First-principles data

* HgGaAlTe4 in I-4: r2SCAN+D3(BJ)-ATM calculated widest band gap in the vicinity of the Fermi level 1.543 eV, calculated E_LUMO − E_HOMO 1.543 eV
* HgI₂, In_{Hg} defect in a sheet, 1 of 8 replaced: HSE06 hybrid DFT calculated widest band gap in the vicinity of the Fermi level 2.164 eV, calculated E_LUMO − E_HOMO 0.000 eV
* SnSi₆Ge₇ in No. 8, Sb_{Ge} defect (site 7 of 7), 1 of 21 replaced: r2SCAN meta-GGA calculated widest band gap in the vicinity of the Fermi level 0.540 eV, calculated E_LUMO − E_HOMO 0.000 eV
* Sr₃CaIrO₆ in No. 167, Cl_{O} defect, 1 of 24 replaced: evGW@r2SCAN calculated widest band gap in the vicinity of the Fermi level 2.102 eV
* ordered GaP₀.₈Sb₀.₂ in No. 82: revM06 calculated widest band gap in the vicinity of the Fermi level 3.217 eV, calculated E_LUMO − E_HOMO 3.217 eV
* BaCu₂SnSe₄ in No. 40, vanadium atom occupying a Sn lattice site, 1 of 4 replaced: r2SCAN meta-GGA calculated widest band gap in the vicinity of the Fermi level 0.620 eV, calculated E_LUMO − E_HOMO 0.000 eV; vs lab value: undoped BaCu2SnSe4 (Ama2): band gap = 1.8 eV
* Cd₄SSe₂Te in No. 38, In_{Cd} defect (next to 2 S and 2 Se), 6.25% In substitution: mTASK calculated widest band gap in the vicinity of the Fermi level 1.165 eV, calculated E_LUMO − E_HOMO 0.000 eV
* CaAgRhH6 in F-43m, Mn substituting for Rh, 1 in 4: r2SCAN meta-GGA (remark: doubtful: the run may have ended in a false, metastable or unconverged electronic or spin state) calculated widest band gap in the vicinity of the Fermi level 1.746 eV, calculated E_LUMO − E_HOMO 0.000 eV
* Sc4In2AlN7 in C2/m, neutral Sc-on-In antisite, 42-atom cell: DSH calculated widest band gap in the vicinity of the Fermi level 2.352 eV, calculated E_LUMO − E_HOMO 2.352 eV
* In₂Sb₄Se₄Te₅, Ge_{Sb} defect (site 2 of 4) in a sheet, 1 of 8 replaced: WC (remark: doubtful: the cells may differ in a second way, such as a distortion that only some of them made, so their differences needn't come from the stated change) calculated widest band gap in the vicinity of the Fermi level 0.512 eV
* KNaSr₂Cl₆ in No. 146, Ba_{K} defect, 1 of 4 replaced: HSE06 hybrid DFT calculated widest band gap in the vicinity of the Fermi level 6.109 eV, calculated E_LUMO − E_HOMO 0.000 eV
* tetragonal LaVO4 in I41/amd: DD-r2SCANH calculated widest band gap in the vicinity of the Fermi level 5.675 eV, calculated E_LUMO − E_HOMO 5.675 eV; vs lab value: LaVO4 (monoclinic monazite, P21/c): band gap = 3.5 eV (powder)
* CdZrF₆ in No. 225: HSEsol calculated widest band gap in the vicinity of the Fermi level 8.160 eV, calculated E_LUMO − E_HOMO 8.160 eV
* Cd3ZnSSe3 in Amm2: r2SCAN+D3(BJ)-ATM calculated widest band gap in the vicinity of the Fermi level 1.292 eV, calculated E_LUMO − E_HOMO 1.292 eV
* Na2TlInS4 in P2/m, Hg substituting for Tl, 1 in 4: HSE06 hybrid DFT calculated widest band gap in the vicinity of the Fermi level 0.768 eV, calculated E_LUMO − E_HOMO 0.605 eV, cell spin magnetic moment 1 Bohr magnetons, largest on-site spin moment 0.180 Bohr magnetons
* CaV₂O₆ in No. 15: DD-RSH-CAM calculated widest band gap in the vicinity of the Fermi level 6.974 eV, calculated E_LUMO − E_HOMO 6.974 eV
* CaZr₂TeO₈ in No. 65, S_{O} defect (next to 1 Ca, 1 Te and 1 Zr), 1 of 16 replaced: DD-RSH-CAM calculated widest band gap in the vicinity of the Fermi level 4.362 eV, calculated E_LUMO − E_HOMO 4.362 eV
* BaSn2O3 in C2, neutral Ba vacancy (4-fold site), 36-atom cell: DFT-LDA calculated widest band gap in the vicinity of the Fermi level 1.419 eV, calculated E_LUMO − E_HOMO 0.000 eV
* La₅AgTe₈ in No. 82: vdW-DF3-opt2 calculated widest band gap in the vicinity of the Fermi level 1.044 eV, calculated E_LUMO − E_HOMO 1.044 eV
* Cd₂OS in No. 36: DD-RSH-CAM calculated widest band gap in the vicinity of the Fermi level 1.415 eV, calculated E_LUMO − E_HOMO 1.415 eV
* InGa2Al5N8 in Pmm2, neutral Ga-on-Al antisite (site 4 of 4), 32-atom cell: RS-DDH calculated widest band gap in the vicinity of the Fermi level 3.356 eV, calculated E_LUMO − E_HOMO 3.356 eV
* AgCuCdSiS₄ in No. 82, Sb_{S} defect, 1 of 16 replaced: DD-r2SCANH (remark: doubtful) calculated widest band gap in the vicinity of the Fermi level 0.809 eV, cell spin magnetic moment 0.000 Bohr magnetons, largest on-site spin moment 0.000 Bohr magnetons
* PbCd₂STe₂ in No. 156, neutral V_{Cd} defect (next to 4 Te), calculated in a cell of 24 atoms: HSE06 hybrid DFT calculated widest band gap in the vicinity of the Fermi level 1.567 eV, calculated E_LUMO − E_HOMO 0.000 eV
* chalcopyrite CdSiAs₂ in No. 122: DFT-LDA calculated widest band gap in the vicinity of the Fermi level 0.418 eV, calculated E_LUMO − E_HOMO 0.418 eV; vs lab value: band gap = 1.55 eV (chalcopyrite)
* AgGeTaO₅ in No. 15, Mg_{Ag} defect, 1 of 4 replaced: HSE06 hybrid DFT calculated widest band gap in the vicinity of the Fermi level 3.902 eV, calculated E_LUMO − E_HOMO 0.000 eV
* Y₂C₃N₆ in No. 167, In_{Y} defect, 1 of 8 replaced: B3LYP calculated widest band gap in the vicinity of the Fermi level 4.931 eV, calculated E_LUMO − E_HOMO 4.931 eV
* Ruddlesden–Popper Sr₃Ti₂O₇ in No. 139, Au_{Ti} defect, 1 of 8 replaced: B3PW91 calculated widest band gap in the vicinity of the Fermi level 0.812 eV, calculated E_LUMO − E_HOMO 0.000 eV; vs lab value: undoped Sr3Ti2O7 (layered perovskite, I4/mmm): band gap = 3.2 eV
* YSc2In3N6 in P4/mmm: HISS calculated widest band gap in the vicinity of the Fermi level 1.967 eV, calculated E_LUMO − E_HOMO 1.967 eV
* Zr₂Sn₃S₁₀ in No. 164, Al_{Sn} defect (site 2 of 2), 1 of 9 replaced: rVV10 calculated widest band gap in the vicinity of the Fermi level 0.484 eV, calculated E_LUMO − E_HOMO 0.000 eV
* Mg₃CdS₂Se₂ in No. 35, neutral V_{Se} defect, calculated in a cell of 32 atoms: r2SCAN meta-GGA calculated widest band gap in the vicinity of the Fermi level 2.478 eV, calculated E_LUMO − E_HOMO 2.478 eV
* HfO₂ in No. 137, vanadium atom occupying a Hf lattice site, 12.5% V substitution: HSE06 hybrid DFT calculated widest band gap in the vicinity of the Fermi level 2.841 eV, calculated E_LUMO − E_HOMO 2.841 eV, cell spin magnetic moment 1 Bohr magnetons, largest on-site spin moment 0.843 Bohr magnetons; vs lab value: undoped HfO2 (monoclinic, P21/c): band gap = 6.0 eV (approximate)
* Tl2MoO4 in C2, Ca substituting for Tl (6-fold site), 1 in 8: HSE06 hybrid DFT calculated widest band gap in the vicinity of the Fermi level 3.724 eV, calculated E_LUMO − E_HOMO 0.000 eV